DFT results

[r²SCAN] Sc2Rh3In [P-3m1], (11-20) surface: work function = 4.14 eV
[HSE06] Ga2Al4P3As3 [P3m1]: calculated bandgap = 1.96 eV
[HSE06] hexagonal rubidium magnesium trifluoride [P6_3/mmc], S_F defect, Wyck. 12k, x/a = 0.17, y/b = 0.33, z/c = 0.58 (remark: further charges may be stable): trap level E_t − E_v (-1/0) = 5.16 eV, trap depth E_c − E_t (-1/0) = 4.14 eV
[r2SCAN+rVV10] Rb2RuBr4F2 [C2/m], 99Ru Mössbauer spectroscopy: Ru isomer shift relative to Ru metal = -0.35 mm/s, e²qQ for Ru = 1.08 mm/s, EFG V_zz (Ru) = 13.9 ×10²¹ V/m², EFG asymmetry parameter η at the Ru site = 0.00
[r2SCAN shifted to the HSE06 gap] Ag2CuMgF6 [P2_1/c]: RI (long-wavelength limit) = 1.59, electronic contribution to the dielectric constant = 2.52, n(589 nm) = 1.60, birefringence in the long-wavelength limit = 0.024, optical anisotropy Δn (589 nm) = 0.026, Abbe number (ν_d) = 61
[r2SCAN+D3(BJ)] Al2SeSBrCl [Pm], 2/2 superlattice: calculated bandgap = 2.90 eV
[r2SCAN + spin-orbit coupling] CsRb2PdF5 [P4/mbm], hole transport (remark: The holes are so heavy that they may hop rather than move in bands, which the calculation assumes): Seebeck coefficient at room temperature and a carrier concentration of 1e+18 cm⁻³ = 826 uV/K, Seebeck coefficient at room temperature and a carrier concentration of 1e+19 cm⁻³ = 628 uV/K, Seebeck coefficient at room temperature and a carrier concentration of 1e+20 cm⁻³ = 429 uV/K, Seebeck coefficient at room temperature and a carrier concentration of 1e+21 cm⁻³ = 228 uV/K
[r2SCAN+rVV10] Ca4SbAsI2 [P2/m], 121Sb Mössbauer spectroscopy: Sb Mössbauer shift δ (w.r.t. InSb) = 1.68 mm/s, e²qQ for Sb = -1.92 mm/s, EFG V_zz (Sb) = 4.37 ×10²¹ V/m², EFG asymmetry parameter η at the Sb site = 0.78
[r2SCAN+rVV10] GaGeSb [R-3m]: D(E_F) with spin-orbit interaction = 0.05 per eV per atom
[r²SCAN] CeIrIn5 [P4/mmm]: average Bader charge of Ce = 1.23 e, average Bader charge of Ir = -1.37 e, average Bader charge of In = 0.03 e
[r²SCAN] Al2TeS4 [I4/m], at T = 600 K: size of cubic forces relative to harmonic forces in per cent for classical thermal motion = 23, 4ph percentage of the scattering rate of heat-carrying modes = 14, percent of lattice heat conduction due to interband phonon tunneling = 7
[r²SCAN] NiRh6Pt [C2/m]: Ni 3d PDOS at E_F (states/eV/Ni atom) = 1.29, Rh 4d PDOS at E_F (states/eV/Rh atom) = 1.26, Pt 5d PDOS at E_F (states/eV/Pt atom) = 1.01
[SevenNet-l3i5 (machine-learned potential)] Co2Ru2GeSi [P4mm]: V/N = 13.6 Å3/atom
[PET-OMat-S (machine-learned potential)] Pt3RhCu2Al6 [I4mm], (001)-plane biaxial strain: -1%: softest optical mode frequency at q = 0 (negative if unstable) = 48.59 cm-1
[LAK] SrGe5Te6 [C2/m]: calculated bandgap = 0.67 eV
[r2SCANh] Bi2PdO4 [P4/ncc]: V/N = 15.8 Å3/atom; vs lab value: volume = 15.68 Å³/atom (diffraction)
[r2SCAN shifted to the HSE06 gap + spin-orbit coupling] Y2BiH3 [C2/m]: calculated energy difference ΔE (absorption onset minus band gap) = 0.32 eV, absorption threshold for vertical transitions at α = 10 μm⁻¹ = 1.12 eV, direct-transition absorption coefficient α(589 nm) = 37 per μm, theoretical maximum power conversion efficiency of a 0.5 μm thick solar cell from direct absorption = 0.5 %
[HSE06] ordered ZnSe0.5S0.5(01-12) slab [P3m1], a half layer of Zn termination above S, from the bulk band edges: surface ionization potential = 6.35 eV
[HSE06] Ca2YPtO6 [P2_1/c]: magnitude of the largest Pt magnetic moment within atomic spheres = 0.40 μ_B, magnitude of the largest O magnetic moment within atomic spheres = 0.11 μ_B
[PBEsol] Cd4Zn2Se5Te [P3m1], 2 GPa: softest optical mode frequency at q = 0 (negative if unstable) = 19.72 cm-1
[r²SCAN] ordered W0.5Mo0.5 [P-1]: G-modulus = 143 GPa, Young modulus = 370 GPa, Poisson's ratio ν = 0.29, ρ_calc = 14.7 g/cm³, bulk modulus B = 296 GPa, elastic anisotropy index Aᵁ = 0.11
[r²SCAN] Hf3PdAl3 [Cmcm]: ρλ along the worst axis = 37.9 ×10⁻¹⁶ Ω m²
[r2SCAN+rVV10 with HSE06 band edges] Y3Al5O12 (110) covered by LaLuO3 (001): VBO (LaLuO3 relative to Y3Al5O12) = 0.71 eV, CBO (LaLuO3 relative to Y3Al5O12) = 1.01 eV
[r²SCAN] ScRu6Ga5 [Cmmm]: relative change in magnetic moment per unit volumetric strain, (dM/M)/(dV/V) = 8.12, bulk modulus B = 205 GPa
[PBEsol] CsKSb2SSe3 [P1], (001)-plane biaxial strain: -1.5%: static relative permittivity = 15.7
[r²SCAN] Ti2Be2Ga [P4/mbm]: K_0 = 132 GPa
[r2SCAN + spin-orbit coupling] Ti4Fe [I4/mmm]: orbital magnetic moment of iron with spins along c = 0.002 μ_B, orbital moment μ_L of Fe with magnetisation parallel to [110] = -0.001 μ_B
[r²SCAN] NaSrYH6 [P3]: effective mass of conduction electrons within the a–b plane = 1.3 m0, m_e* along c = 0.60 m0
[r²SCAN] CeNiGe [P63/mmc]: G-modulus = 38.1 GPa, Young modulus = 101 GPa, Poisson's ratio ν = 0.33, ρ_calc = 7.84 g/cm³, bulk modulus B = 91.4 GPa, elastic anisotropy index Aᵁ = 0.35
[r2SCAN+rVV10] C8H10FN3O5 [P21]: distance to the convex hull = 286 meV/atom, E_coh = 4.71 eV per atom, ρ_calc = 1.74 g/cm³
[r2SCAN shifted to the HSE06 gap] Cs2Tl3NpO6 [C2/m]: calculated energy difference ΔE (absorption onset minus band gap) = 0.86 eV, absorption threshold for vertical transitions at α = 10 μm⁻¹ = 4.10 eV, direct-transition absorption coefficient α(589 nm) = 0.00 per μm, theoretical maximum power conversion efficiency of a 0.5 μm thick solar cell from direct absorption = 2.8 %
[HSE06] C2H4Cl2Pt [P-1]: electronic contribution to the dielectric constant = 3.26, optical index n = 1.80, birefringence δ = 0.278, below-gap reflectance = 0.082, electronic polarizability = 12.3 Å³ per formula unit